crystal & space group & method & remark & result & expt. \\
\hline
ThFeAsN & P4/nmm & DFT-r2SCAN & - & phonon cutoff frequency 669 cm^-1; highest LO phonon frequency at Γ 609 cm^-1; average phonon frequency 233 cm^-1; Debye characteristic temperature from the first moment of the phonon spectrum 447 K; energy of zero-point lattice vibrations 43.3 meV/atom & - \\
SrRuF6 & P-1 & DFT-r2SCAN & - & phonon cutoff frequency 673 cm^-1; highest LO phonon frequency at Γ 672 cm^-1; average phonon frequency 278 cm^-1; Debye characteristic temperature from the first moment of the phonon spectrum 533 K; widest gap in the phonon density of states 148 cm^-1; energy of zero-point lattice vibrations 51.7 meV/atom & - \\
ZnO & F-43m & DFT-r2SCAN & - & phonon cutoff frequency 563 cm^-1; highest LO phonon frequency at Γ 560 cm^-1; average phonon frequency 319 cm^-1; Debye characteristic temperature from the first moment of the phonon spectrum 611 K; widest gap in the phonon density of states 125 cm^-1; energy of zero-point lattice vibrations 59.3 meV/atom & ZnO (P63mc): zone-centre LO phonon 575 cm⁻¹ (A1, approximate, 0.2-0.8 at.% Mn-implanted, annealed at 700 °C, Raman scattering), Debye temperature 414 K (calorimetric, T→0 limit from published cryogenic heat capacities) \\
F6 Na1 Ni1 Tl1 & P$\bar{3}$1c & r²SCAN+U & - & phonon cutoff frequency 467 cm^-1; highest LO phonon frequency at Γ 467 cm^-1; average phonon frequency 246 cm^-1; Debye characteristic temperature from the first moment of the phonon spectrum 473 K; widest gap in the phonon density of states 25 cm^-1; energy of zero-point lattice vibrations 45.8 meV/atom & - \\
ZnS$_{2}$O$_{6}$·6H$_{2}$O & P$\bar{1}$ & r²SCAN+rVV10 & - & phonon cutoff frequency 3684 cm^-1; highest LO phonon frequency at Γ 3683 cm^-1; average phonon frequency 994 cm^-1; Debye characteristic temperature from the first moment of the phonon spectrum 1907 K; widest gap in the phonon density of states 1864 cm^-1; energy of zero-point lattice vibrations 184.9 meV/atom & - \\
Nb1 O4 Ru1 & I4$_{1}$md & DFT-r2SCAN & may be too low, without LO-TO splitting & phonon cutoff frequency 798 cm^-1 & - \\
Ta4CN & C2/m & DFT-r2SCAN & - & phonon cutoff frequency 678 cm^-1; average phonon frequency 297 cm^-1; Debye characteristic temperature from the first moment of the phonon spectrum 569 K; widest gap in the phonon density of states 295 cm^-1; energy of zero-point lattice vibrations 55.2 meV/atom; isochoric specific heat capacity (298 K) 0.162 J/(g K) & - \\
Cr1 Mn1 O6 Sn1 & P4$_{2}$nm & r²SCAN+U & - & phonon cutoff frequency 793 cm^-1; average phonon frequency 410 cm^-1; Debye characteristic temperature from the first moment of the phonon spectrum 787 K; widest gap in the phonon density of states 8 cm^-1; energy of zero-point lattice vibrations 76.3 meV/atom; isochoric specific heat capacity (298 K) 0.500 J/(g K) & - \\